First-principles data

- stannite Ag₂ZnSnS₄: ensemble Monte Carlo (on r2SCAN's valleys corrected by HSE06) electron v_avg from x = 0 to 50 nm under an applied field of 100 kV/cm 2.52 10⁷ cm/s, electron drift velocity at 100 kV/cm 1.16 10⁷ cm/s
- Ca₄PtZn in C2/c: r2SCAN meta-GGA color coordinate L* 87, color coordinate a* -3, yellowness (b*) 8, CIELAB chroma 8
- T′-La₂CuO₄ in I4/mmm, (110) biaxial strain, ε = +3%: HISS (remark: without LO-TO splitting) highest-frequency Γ mode without LO–TO splitting 501 1/cm [measured: unstrained La2CuO4 (Cmce): highest zone-centre phonon = 684 cm⁻¹ (10 K, infrared reflectance with Kramers-Kronig analysis)]
- Ta₃Pt₄C in P2₁/m: r2SCAN meta-GGA density 18.79 g/cm³, energy relative to competing phases 49 meV per atom, E_coh 7.51 eV atom⁻¹, D(EF) 0.41 per eV per atom
- ScRhBi in F4̄3m: r2SCAN meta-GGA λ at the reflectance dip 420 nm, reflectance at the dip 42 %
- Re8CuAl5 in P4mm: Meep, on r2SCAN extinction ratio of the wire-grid polariser at a wavelength of 365 nm 50.2 dB, wire-grid transmittance T at λ = 365 nm 57 %
- Mg₅STe₄ in I4̄m2: DFT-LDA calculated minimum direct band gap 2.152 eV
- Hf₃Cu₂Ga₄ in Cm: r2SCAN meta-GGA shear modulus G 74.2 GPa, elastic modulus 189 GPa
- K2Pd2US4 in C2/m: r2SCAN meta-GGA formation enthalpy -1.24 eV atom⁻¹
- HgHf₂S₄ in P3̄m1: HSE06 hybrid DFT calculated min. direct gap 0.90 eV, bandgap calculated with spin–orbit coupling (SOC) 0.45 eV
- La₃CuSiS₇ in P6₃, vanadium at the Cu position: r2SCAN with HSE06 band edges (remark: further charges may be stable) unpaired electron count at charge +3 1, unpaired electron count at charge +2 2, unpaired electron count at charge +1 3
- FrK₄I₅ in Immm: r2SCAN+rVV10 splitting of the top two valence bands 0.00 eV
- TlRhO₃ in Fd3̄m, double counting: following, bands: r2scan, kelvin: 600: r2SCAN+DMFT at 600 K with no U on the anions relative DMFT spectral weight of the magnetic ions at the poorer gap edge (taken as 0 for no gap or a gap set by a wide band) 0.00 %
- C₁₂H₁₄Cl₂N₂Sn in P2₁/c: r2SCAN+rVV10 CBM effective mass 5.70 mₑ
- Cs₂SrMnBr₆ in P3̄m1: r2SCAN+U+rVV10 shifted to the HSE06 gap n⊥c (λ = 589 nm) 1.78, index of refraction for c-polarized light (589 nm) 1.80
- K₂ThGeTe₄ in P2/m: HSE06 hybrid DFT calculated band-gap energy 1.70 eV
- tetragonal LiNH₂: r2SCAN meta-GGA mean net atomic charge of Li from Bader analysis 0.88 e, mean net atomic charge of N from Bader analysis -1.50 e, mean net atomic charge of H from Bader analysis 0.31 e
- CrSbI₆ in C2: HSE06 hybrid DFT calculated band-gap energy 1.41 eV
- Ca₆AgGa₂ in P4₂/mnm: r2SCAN meta-GGA number of 4d electrons per silver atom in filled states 9.9, band center ε_4d − EF of occupied Ag states -5.39 eV, number of 4s electrons per gallium atom in filled states 1.7, band center ε_4s − EF of occupied Ga states -5.74 eV, number of 4p electrons per gallium atom in filled states 3.7, band center ε_4p − EF of occupied Ga states -1.20 eV
- PdNi₂Ga in P4/mmm, ε_biax = +1.6% in the (110) plane, all other strains zero: PET-OMat-S (machine-learned potential) strain-induced change in total energy 7.307 meV per atom, mean in-plane stress (negative in compression) 5.527 GPa
- Au₆InSn in P6̄m2: DFT (PBEsol) average DOS within approximately ±0.2 eV of the Fermi level 0.335 states/eV per atom
- SrCa₂BiN in P4/mmm, O at the Bi position (O_{Bi}): r2SCAN+rVV10 with HSE06 band edges (+/0) thermodynamic transition level above the valence band edge 0.33 eV, (+/0) thermodynamic transition level below the conduction band edge 0.50 eV
- Cs3B6H12Se4Br in P63mc, B on Se's site, site 6c at 0.23 0.77 0.6: r2SCAN with HSE06 band edges (0/−) thermodynamic transition level above the valence band edge 3.37 eV, (0/−) thermodynamic transition level below the conduction band edge 2.25 eV
- Sc₂InAlN₄ in P4/mmm: r2SCAN+D3(BJ)-ATM CBM effective mass 0.34 mₑ
- P63/mmc Ti2AlC(0001) on Cmcm TlI(010): r2SCAN+rVV10 (remark: this method failed a lab check: work of separation) work of separation per unit area 1.70 J/m2
- In₂Al₃As₂Sb₃ in R3m, (0001) biaxial strain, ε = -3%: SevenNet-0 (machine-learned potential) strain-induced change in total energy 13.76 meV per atom, mean in-plane stress (negative in compression) -2.575 GPa
- alpha-WO₃ in P4/nmm: HSE06 + spin-orbit coupling Seebeck coefficient S (undoped, DOS scattering, 900 K) -959 μV K⁻¹
- Hf₂TiSiO₈ in Cmm2: MACE-MPA-0 (machine-learned potential) mean atomic volume 10.9 Å^3/atom
- MoNi₄ in I4/m: r2SCAN meta-GGA averaged Mo self-IFC 209 N/m, averaged Ni self-IFC 154 N/m
- LaMg2Zn4 in I4/mmm: r2SCAN meta-GGA DOS at EF 0.38 per eV per atom
- Ca₃AlGa₂Si₂NbO₁₄ in C2: sX-LDA calculated minimum direct band gap 5.368 eV
- Bi4Te3Se3 in Cm: HSE06 + spin-orbit coupling ni at room temperature 1.5e+17 per cm³, ni at 600 K 3.8e+18 per cm³, ni at 900 K 1.5e+19 per cm³